When Ag1 Bi1 O1 S1 (tetragonal ZrSiCuAs type, P4/nmm) is measured, the band gap is 1.5 eV (powder, diffuse reflectance UV-Vis). HSE06 gives Ag1 Bi1 O1 S1 (space group Pcca, orthorhombic) a calculated Eg of 2.0 eV.
HISS+SOC gives ordered AlP0.5Sb0.5 (space group R3m, rhombohedral) a calculated Eg of 1.0 eV.
r²SCAN predicts that Ca2 Li1 N1 Se1 (space group P4/mmm, tetragonal) has an a-axis lattice constant of 4.795 Å, a c of 4.009 Å, a ρ of 3.244 g/cm3, a nearest-neighbor distance averaged over all atoms of 2.386 Å and a mean bond length at the N site for 2-fold coordination of 2.005 Å.
r²SCAN predicts that Mo1 Pd6 Zn1 (space group P4/mmm, tetragonal) has a calculated Eg of 0.0 eV.
r2SCAN+rVV10 predicts that C14H18N4O12Zn (space group P-1, triclinic) has a volume of 9 A^3/atom.
r²SCAN gives the (10-11) surface of SrPdCuAl (space group R3m) (ending in half a plane of Al over Pd) an electron work function of 3.9 eV.
r²SCAN gives Br1 C1 La1 N2 (space group P2_1/m, monoclinic) a convex hull distance ΔE_hull of 0.0 meV atom⁻¹, an atomisation energy per atom of 5.81 eV per atom and a ρ of 5.05 g/cm3.
r2SCAN+rVV10 with HSE06 band edges gives La replacing Ba (La_Ba) in Ag2 Ba1 Ge1 Se4 (space group I222, orthorhombic) (at the defect's most favorable μ limit) an E_form (EF at midgap) of 1.08 eV.
r2SCAN+rVV10 gives Bi2 In1 Te4(0001) (space group R-3m, rhombohedral) an electron work function of 4.8 eV.
r2SCAN+rVV10 gives Ba3 P1 (space group R-3m, rhombohedral) a ρ of 3.41 g/cm3, an energy above the convex hull of competing phases of 41 meV atom⁻¹, an atomisation energy per atom of 3.31 eV per atom and a total DOS at the Fermi energy of 0.18 per eV per atom.
r2SCAN shifted to the HSE06 gap predicts that K1 O1 Pa1 S2 (space group P4/mmm, tetragonal) has a n(E ⊥ c) at 589 nm of 2.77 and a n (E ∥ c, λ = 589 nm) of 2.14.
r2SCAN+rVV10 gives the (001) surface of Na2O2·8H2O (space group C2/c) (ending in OH2 (out of O2H3) over H and, on the other side, ending in OH (out of O2H3) over O2H3) a mean E_surf of 0.39 J m-2, an E − E_VBM of occupied surface states of 0.16 eV, a bulk CBM minus lowest unoccupied surface-state energy of 0.18 eV and a mean direction-averaged surface stress (tensile positive) of 0.3 N/m.
r2SCAN+rVV10 with dielectric-dependent hybrid r2SCAN band edges gives I-42d AgAlSe2(101) on top of I-42d MgGeAs2(101), lattice match 2 (remark: this method missed its lab check) a valence band lineup (AgAlSe2 measured from MgGeAs2) of -1.00 eV and a conduction band lineup (AgAlSe2 measured from MgGeAs2) of 0.10 eV.
r²SCAN predicts that half-Heusler TiRhSb(100) (TiSb-terminated, with Rh beneath) has an electron work function of 3.7 eV.
ensemble Monte Carlo (on r2SCAN's valleys corrected by HSE06, with an input set by hand) predicts that As2 Ge1 K2 (space group Ibam, orthorhombic) (bands: hse06, direction: fastest, kelvin: 300, field: 40, length: 50, mass: 0.4) (remark: with an input chosen by hand, with couplings borrowed from higher states, still rising where the simulation ends) has an electron peak velocity v_peak of 0.27 10⁷ cm/s.
r2SCAN and r2SCAN+rVV10 predicts that Ba2 S2 Sn1 Te2 (space group P2_1/m, monoclinic) has a low-frequency dielectric constant of 13.